Calculated properties

Compound & Symmetry & System & Theory & Remark & Result & measured \\
\hline
Mg$_3$Zn$_2$O$_5$ (magnesium zinc oxide) & I4/mmm, no. 139 & - & PET-OMAD-S (machine-learned potential) & - & κ$_l$,avg (300 K) 10.80 W/mK; lattice thermal conductivity perpendicular to the c axis at 300 K 11.84 W/mK; lattice thermal conductivity (κ$_{xx}$ + κ$_{yy}$ + κ$_{zz}$)/3 at 300 K with one isotope per element 11.02 W/mK & - \\
Cd$_3$Hg$_2$Zn$_2$Te$_7$ (cadmium mercury zinc telluride) & R3m, no. 160 & - & r2SCAN & - & κ$_l$,avg (300 K) 1.461 W/mK; lattice thermal conductivity perpendicular to the c axis at 300 K 1.597 W/mK; c-axis κ$_{lat}$ at 300 K 1.189 W/mK; lattice thermal conductivity (κ$_{xx}$ + κ$_{yy}$ + κ$_{zz}$)/3 at 300 K with one isotope per element 1.474 W/mK & - \\
GaAl$_2$N$_3$ (gallium aluminum nitride) & P3m1, no. 156 & pressure: 1.5 GPa & PET-OMAD-S (machine-learned potential) & - & κ$_l$,avg (300 K) 135.3 W/mK; lattice thermal conductivity perpendicular to the c axis at 300 K 159.5 W/mK; c-axis κ$_{lat}$ at 300 K 86.97 W/mK; lattice thermal conductivity (κ$_{xx}$ + κ$_{yy}$ + κ$_{zz}$)/3 at 300 K with one isotope per element 142.7 W/mK & - \\
MgZnO$_2$ (magnesium zinc oxide) & P6$_3$mc, no. 186 & pressure: 3 GPa & r2SCAN & - & κ$_l$,avg (300 K) 39.08 W/mK; lattice thermal conductivity perpendicular to the c axis at 300 K 45.56 W/mK; c-axis κ$_{lat}$ at 300 K 26.09 W/mK; lattice thermal conductivity (κ$_{xx}$ + κ$_{yy}$ + κ$_{zz}$)/3 at 300 K with one isotope per element 42.82 W/mK & - \\
Rb4ZnSb2 & R-3m & - & r2SCAN & - & κ$_l$,avg (300 K) 0.697 W/mK; lattice thermal conductivity perpendicular to the c axis at 300 K 0.762 W/mK; c-axis κ$_{lat}$ at 300 K 0.568 W/mK; lattice thermal conductivity (κ$_{xx}$ + κ$_{yy}$ + κ$_{zz}$)/3 at 300 K with one isotope per element 0.699 W/mK & - \\
zinc-blende BeSe & - & - & PET-MAD-S 1.6+D3(BJ) (machine-learned potential) & - & κ$_l$,avg (300 K) 111.2 W/mK; lattice thermal conductivity (κ$_{xx}$ + κ$_{yy}$ + κ$_{zz}$)/3 at 300 K with one isotope per element 266.2 W/mK & - \\
O3-CoNaO$_2$ & - & +2% biaxial strain parallel to (0001) & PET-MAD-S 1.6+D3(BJ) (machine-learned potential) & - & κ$_l$,avg (300 K) 37.24 W/mK; lattice thermal conductivity perpendicular to the c axis at 300 K 49.09 W/mK; c-axis κ$_{lat}$ at 300 K 13.54 W/mK; lattice thermal conductivity (κ$_{xx}$ + κ$_{yy}$ + κ$_{zz}$)/3 at 300 K with one isotope per element 37.26 W/mK & unstrained CoNaO2 (R-3m): thermal conductivity 37 W/(m K) (in the basal plane, 300 K) \\
HgTe (mercury telluride) & F$\bar{4}$3m, no. 216 & - & PBEsol & doubtful: the differences between the cells may be largely numerical noise or rounding & κ$_l$,avg (300 K) 2.385 W/mK; lattice thermal conductivity (κ$_{xx}$ + κ$_{yy}$ + κ$_{zz}$)/3 at 300 K with one isotope per element 2.397 W/mK & thermal conductivity 2 W/(m K) (298 K, undoped) \\